{"formula": "PbFCl-type EuBrF", "sg": "P4/nmm", "xc": "r²SCAN", "volume [Å³ per atom]": 21.5}
{"formula": "Cs4U2V2O13", "sg": "Pmmn", "experiment": "volume 19.35 Å³/atom (diffraction)", "xc": "r²SCAN", "volume [Å³ per atom]": 19.8}
{"formula": "Ir2Co3", "sg": "No. 12", "xc": "r²SCAN", "volume [Å³ per atom]": 12.5}
{"formula": "ZnMg3Hg2S6", "sg": "No. 8", "xc": "r²SCAN", "volume [Å³ per atom]": 23.2}
{"formula": "CrSi2O5", "sg": "No. 12", "xc": "r2SCAN+U+rVV10", "volume [Å³ per atom]": 14.7}
{"formula": "HgCl2", "sg": "No. 62", "case": "+4.5% biaxial strain in the (100) plane", "experiment": "unstrained HgCl2 (Pnma): volume 27.37 Å³/atom (diffraction)", "xc": "r2SCAN+D3(BJ)", "remark": "doubtful: two programs disagree under rev-vdW-DF2", "volume [Å³ per atom]": 28.4}
{"formula": "COSe", "sg": "R3m", "case": "+3% biaxial strain in the (10-10) plane", "xc": "LDA", "volume [Å³ per atom]": 20.6}
{"formula": "SnCuYSe2S", "sg": "No. 9", "xc": "SevenNet-l3i5 (machine-learned potential)", "volume [Å³ per atom]": 24.0}
{"formula": "Ga4CdAs4Se", "sg": "No. 160", "xc": "PET-OMAD-S (machine-learned potential)", "volume [Å³ per atom]": 23.7}
{"formula": "Zr4Ta2In3N3", "sg": "C2/c", "xc": "r²SCAN", "volume [Å³ per atom]": 16.6}
{"formula": "GeF4", "sg": "No. 43", "experiment": "GeF4 (I-43m): volume 16.50 Å³/atom (diffraction)", "xc": "PET-MAD-S 1.6+D3(BJ) (machine-learned potential)", "remark": "doubtful: it relaxed to a cell whose proportions differ from the given one's by over 8%", "volume [Å³ per atom]": 16.1}
{"formula": "CuCaN", "sg": "No. 15", "xc": "r²SCAN", "volume [Å³ per atom]": 15.4}